* orthorhombic lithium manganese sulfide (LiMn2S3) (space group Cmc2_1): r2SCAN D_calc 2.85 g cm⁻³, atomization energy per atom 3.87 eV atom⁻¹, N(EF) 0.463 per eV per atom
* cubic ZrHgCd intermetallic (space group F-43m): HSE06 calculated direct gap Eg^dir 0.32 eV
* triclinic Li3BiBrCl5 (space group P1): PBEsol ΔEf -1.48 eV atom⁻¹
* monoclinic lithium aluminum gallium oxide (Li3Al2GaO6) (space group C2/m): MACE-MPA-0 (machine-learned potential) volume per atom 8.1 Å³/atom
* monoclinic MnAsO2(OH) (space group Cc): BEEF-vdW D_calc 3.76 g cm⁻³
* orthorhombic Li2CoBr2Cl2 (space group Cmmm): r²SCAN+rVV10 ΔEf -1.46 eV atom⁻¹
* ZrOS (space group P213), (001) surface, 5.7 Å film: RPBE (remark: doubtful: it includes the strain energy of another functional's geometry) surface energy γ 1.19 J/m^2
* NiAs-type nickel antimonide, neutral Ni monovacancy (V_Ni), supercell size: 48 atoms, chemical potential limit: Sb-rich: SevenNet-0 (machine-learned potential) formation energy -0.15 eV
* Ca3Al2As4 (space group C2/c): r2SCAN volume per atom 24.2 Å³/atom
* B3 beryllium sulphide: PBEsol a-axis length 4.840 Å, D_calc 2.406 g cm⁻³, mean nearest-neighbour (NN) spacing 2.096 Å, average distance between Be and its 4 nearest neighbours 2.096 Å [observed: a = 4.85 Å (zincblende, 298 K), density 2.36 g/cm³ (ZnS type)]
* hcp yttrium (space group P6_3/mmc), at p = 3 GPa: PBEsol density of states N(E) averaged over approximately EF ± 0.2 eV 1.881 states/eV per atom, average electron speed at the Fermi level 2.685 10⁵ m/s, unscreened plasma energy averaged over polarisation directions 4.475 eV, unscreened plasma energy in the basal plane 3.794 eV, bare c-axis plasma frequency ωp,c 5.593 eV, ρ × λ (directional average) 8.865 10⁻¹⁶ Ω m²
* CuMnO(PO4) (space group C2/c): r2SCAN total magnetic moment per atom 0.38 μB per atom
* cadmium(II) chloride (CdCl2), freestanding sheet, bilayer, one layer rotated by 180°, Cl directly above Cl: rev-vdW-DF2 bilayer binding energy 0.113 J/m^2
* monoclinic titanium triselenide (TiSe3) (space group P2_1/m): vdW-DF-cx energy of exfoliation 26.1 meV/Å²
* monoclinic thallium iron fluoride (TlFeF4) (space group P2_1/c): PBE D_calc 5.68 g cm⁻³, energy relative to the most stable decomposition products 7 meV/atom, atomization energy per atom 4.01 eV atom⁻¹
* tetragonal TiTaNbAl5 intermetallic (space group P4/mmm): PET-OMAD-S (machine-learned potential) ΔEf -0.31 eV atom⁻¹
* orthorhombic thallium(I) nitrite (TlNO2) (space group Amm2): HSE06+D3 volume per atom 18.6 Å³/atom
* rhombohedral indium gallium sulfide (InGaS3) (space group R32): PBEsol bulk modulus K 87 GPa
* BaMnO3 (space group P63cm), double counting: following, kelvin: 600: PBEsol+DMFT at 600 K DMFT magnetic-ion character of the band-edge states (lesser of the two edge values, 0 if there is no gap or a broad band defines it) 58 %
* rhombohedral rubidium bismuth sulfide (RbBiS2) (space group R-3m): PBEsol volume per atom 28.0 Å³/atom
* BaZn2Cl6 (space group P2): r²SCAN+rVV10 total magnetic moment per atom 0.00 μB per atom
* BaPdBr6 (space group R-3): r2SCAN D_calc 4.94 g cm⁻³, atomization energy per atom 2.88 eV atom⁻¹
* tetragonal La4Ac2TlIn intermetallic (space group P4/mmm): r²SCAN+rVV10 volume per atom 33.8 Å³/atom
* fluorite CdF2 (space group Fm-3m): LDA (VWN) calculated direct gap Eg,dir 3.259 eV [observed: smallest direct gap 8.4 eV]
* cubic ordered InSb0.25P0.75 (space group P-43m): r²SCAN+D3(BJ)-ATM softest optical mode frequency at q = 0 (negative if unstable) 56.32 cm^-1
* triclinic Na2Al2Si3O10 (space group P-1): r2SCAN D_calc 3.26 g cm⁻³, energy relative to the most stable decomposition products 27 meV/atom, atomization energy per atom 6.01 eV atom⁻¹
* trigonal ordered ZnS0.5Te0.5 (space group P3m1), +3% biaxial strain in (0001), no Poisson relaxation: SCAN energy difference ΔE with respect to the unstrained lattice 20.15 meV/atom, avg. in-plane stress (+ = tension) 4.135 GPa
* tetragonal RbCr2OSe2 (space group P4/mmm): r²SCAN+rVV10 highest magnetic moment on any atom 2.70 μB, saturation magnetisation μ_0M_s 0.00 T, unsigned degree of spin polarisation at EF 0.0 %, FM stabilisation energy against the most favourable competing order -106 meV per magnetic atom
* InAsO4 (space group I41/amd): r²SCAN+rVV10 D_calc 5.87 g cm⁻³, atomization energy per atom 4.47 eV atom⁻¹
* CsRbF2 (space group Fm-3m): r²SCAN+rVV10 D_calc 5.05 g cm⁻³, atomization energy per atom 3.71 eV atom⁻¹
* orthorhombic lithium silver telluride (LiAgTe2) (space group Pnma): an independent-particle absorption spectrum (r²SCAN+rVV10, shifted to HSE06's gap) birefringence (λ = 589 nm) 2.266, n(589 nm) 4.91, calculated optical absorption edge minus bandgap 0.20 eV
* trigonal Mo2PoSe4 (space group P-3m1): r²SCAN+rVV10 ΔEf -0.60 eV atom⁻¹